crystal & symmetry & case & method & cell volume per atom [A^3/atom] & experimental value \\
\hline
rhombohedral Ti₃NbC₂N₂ & No. 160 & uniaxially strained by -1.5% along [112̄0] & PET-OMat-S (machine-learned potential) & 10.2 & - \\
orthorhombic TaMoNi₆ & No. 25 & - & r2SCAN & 11.7 & - \\
tetragonal Au₂Ni₂SnSb & No. 107 & - & PBEsol & 17.2 & - \\
monoclinic NaNi₁₂Zn₂In₂₅ & No. 3 & - & r2SCAN & 19.1 & - \\
trigonal ScInPbCl₆ & No. 149 & - & SevenNet-0 (machine-learned potential) & 33.1 & - \\
tetragonal calcium tungstate (CaWO₄) & No. 88 & under 12 GPa & r2SCANh & 11.7 & CaWO4 (I41/a) at ambient pressure: volume 13.03 Å³/atom (diffraction) \\
orthorhombic Ba₄PbBi₅ & No. 47 & - & r2SCAN+rVV10 & 38.5 & - \\
tetragonal LiMn₄N₄ & No. 87 & - & r2SCAN & 10.4 & - \\
Y4Co2Pd & Cm & - & r2SCAN & 23.6 & - \\
tetragonal Cu₂InAlS₄ & No. 121 & uniaxially strained by -3% along [001] & mBEEF & 19.7 & - \\
tetragonal CeZnSbO & No. 129 & - & r2SCAN & 21.0 & - \\
BaNi5Sb2 & Immm & - & r2SCAN & 17.4 & - \\
monoclinic zirconium tetrafluoride (ZrF₄) & No. 14 & - & r2SCAN & 12.0 & ZrF4 (P42/m): volume 12.04 Å³/atom (293 K, diffraction) \\
tetragonal CuIn₂Se₄ & No. 82 & - & r2SCAN+rVV10 & 25.7 & - \\
GaVO3 & P-1 & - & r2SCAN+U & 10.9 & - \\
WPtAg & P4/nmm & +1.2% biaxial strain in the (001) plane & TM & 16.0 & - \\
trigonal LaCdAsSe & No. 156 & - & r2SCAN+rVV10 & 28.9 & - \\
rhombohedral Nb₂Ni₃Co & No. 166 & under 7.5 GPa & PET-MAD-S 1.6 (machine-learned potential) & 12.2 & - \\
tetragonal TaAgZn₂ & No. 99 & - & PET-OMat-S (machine-learned potential) & 16.1 & - \\
rhombohedral Ga₇N₃Sb₄ & No. 146 & - & PBEsol & 19.3 & - \\
Hf3N4 & Pnma & - & r2SCAN & 12.2 & Hf3N4 (I-43d): volume 10.75 Å³/atom (diffraction) \\
triclinic WMo₂ & No. 2 & - & EAM (force field) & 15.8 & - \\
orthorhombic Pd₅Cu & No. 65 & (001) in-plane biaxial strain of -0.75% & PBEsol & 14.0 & - \\
rhombohedral Nb₈CuNi₃Pt₁₂ & No. 166 & - & BEEF-vdW & 16.0 & - \\